We ran r2SCAN+rVV10 on tetragonal AgGaS2(101) with a cubic Au(100) overlayer (remark: this method failed a lab check: work of separation) and found that its work of separation W_sep is 1.26 J/m².

When CaB2C2 (I4/mcm, tetragonal) is calculated with HSE06, the computed bandgap energy is 1.01 eV.

We ran r2SCAN on ReGaSi (P4/nmm) (remark: without LO-TO splitting) and found that its highest Γ-point phonon frequency is 448 cm-1.

We ran r2SCAN on CrAs2 (chromium arsenide) (C2/m, monoclinic) and found that its zz component of the Cr electric-field-gradient tensor in its principal axis system is -1.09 ×10²¹ V/m², its Cr quadrupolar asymmetry parameter ηQ is 0.63, its Cr NQCC (absolute value) is 3.96 MHz and its position of the highest-frequency peak in the chromium NQR spectrum is 2.10 MHz.

When C8H12N6O7 (P2_1, monoclinic) is calculated with HSE06, the computed bandgap energy is 3.43 eV.

When TlFeF6 (thallium iron fluoride) (R-3, rhombohedral) is calculated with r2SCAN, the calculated density is 5.57 g/cm³, the formation energy ΔEcp relative to the most competing phases is 27 meV per atom and the cohesive energy is 3.79 eV per atom.

We ran PBEsol on CaCuF6 (R-3) (-0.8% biaxial strain in the (0001) plane) (remark: without LO-TO splitting) and found that its highest Γ-point phonon frequency is 554 cm-1.

We ran r2SCAN on MoPd2Ag intermetallic (P4/mmm, tetragonal) and found that its Pd NQCC (absolute value) is 4.48 MHz, its position of the highest-frequency peak in the palladium NQR spectrum is 1.34 MHz, its zz component of the Ag electric-field-gradient tensor in its principal axis system is 2.38 ×10²¹ V/m² and its Ag quadrupolar asymmetry parameter ηQ is 0.00.

When N on S's site in Cd4BeS5 (I-4) (site 8g at 0.08 0.82 0.79) is calculated with r2SCAN with HSE06 band edges (remark: further charges may be stable), the unpaired-electron count n_unp at a net charge of +2 is 1, the unpaired-electron count n_unp at a net charge of +1 is 0.00 and the unpaired-electron count n_unp at a net charge of -1 is 0.00.

Measurements on CuGaI4 (I-4) find a volume of 35.91 Å³/atom (diffraction). We ran r2SCAN+rVV10 on CuGaI4 (I-4) and found that its V/N is 35.2 Å³/atom.

We ran r2SCAN on TiCrSi3C5 (P3m1, trigonal) (+0.5% (0001) biaxial strain) and found that its cell length a is 3.154 Å, its cell length c is 12.98 Å, its calculated density is 3.626 g/cm³, its avg. NN distance rNN is 1.913 Å, its d_min(Ti–first shell) is 1.989 Å and its longest Ti–X distance (X = first-shell neighbor) is 2.092 Å.

We ran HISS on AgPt2Ga (I4/mmm) and found that its computed bandgap energy is 0.00 eV.

We ran LDA on MgMoRuIr intermetallic (F-43m, cubic) (constrained to the MgTaRuIr lattice) and found that its lowest Γ-point phonon frequency excluding acoustic modes (imaginary reported as negative) is 118.8 cm-1.

We ran r2SCAN on VNi4Ge (C2/m) and found that its orbital-resolved DOS at EF for V 3d (eV⁻¹ per V atom) is 1.01, its orbital-resolved DOS at EF for Ni 3d (eV⁻¹ per Ni atom) is 0.52, its orbital-resolved DOS at EF for Ge 4s (eV⁻¹ per Ge atom) is 0.035 and its orbital-resolved DOS at EF for Ge 4p (eV⁻¹ per Ge atom) is 0.21.

We ran PET-OMat-S (machine-learned potential) on ordered Ta0.5Nb0.5Au (P4/mmm, tetragonal) and found that its Hill shear modulus is 72.11 GPa, its isotropic Young's modulus in the Voigt–Reuss–Hill (VRH) scheme is 191.0 GPa, its elastic stiffness constant C11 is 237.4 GPa, its elastic stiffness constant C12 is 155.2 GPa, its elastic stiffness constant C13 is 142.2 GPa and its elastic stiffness constant C33 is 277.7 GPa.

Experiment gives Ta2O5 (Amm2) at ambient pressure a band gap of 4.0 eV (powder, diffuse reflectance). We ran HSE06 on Ta2O5 (tantalum oxide) (C2/m, monoclinic) (at 3 gigapascals) and found that its computed smallest direct gap is 3.544 eV and its median optical excitation energy is 9.228 eV.

When SrLaReN4 (strontium lanthanum rhenium nitride) (P2_1/m, monoclinic) is calculated with r2SCAN (remark: has imaginary modes), the frequency of the most unstable phonon mode is -61 cm-1, the highest phonon frequency ω_max is 962 cm-1 and the highest Γ-point LO phonon wavenumber is 960 cm-1.

When NbRu2 intermetallic (P6_3/mmc, hexagonal) is calculated with PBEsol, the lowest Γ-point phonon frequency excluding acoustic modes (imaginary reported as negative) is 45.09 cm-1.

When Ca5Ir3S12 (calcium iridium sulfide) (P-62m, hexagonal) (ε_[1-100] = -0.8%, uniaxial) is calculated with HSE06, the N(E) within ~0.4 eV of EF is 0.421 states/eV per atom.

We ran HSE06+D3(BJ) on Zr2TiVS8 (zirconium titanium vanadium sulfide) (P-3m1, trigonal) (at 1 gigapascals) and found that its largest local magnetic moment (spin contribution) is 1.243 Bohr magnetons.

When Ti3Mo2Si2C7 (R3m) (-2.25% biaxial strain in the (0001) plane, other dimensions held) is calculated with PBEsol, the computed bandgap energy is 0.00 eV.

We ran r2SCAN on HfTaCu2Si4 (hafnium tantalum copper silicide) (P4mm, tetragonal) and found that its total DOS at the Fermi energy calculated with SOC is 0.15 per eV per atom and its binding energy per atom relative to free atoms (SOC included) is 5.41 eV per atom.

When Cd4SiAs4 (P2_1, monoclinic) (without spin polarization) is calculated with r2SCAN+rVV10, the V/N is 24.4 Å³/atom.

We ran r2SCAN on Ba2Au4In3Ge (barium gold indium germanide) (P-4m2, tetragonal) and found that its ε1 at 633 nm is -12 and its dielectric loss factor ε″ at 633 nm wavelength is 16.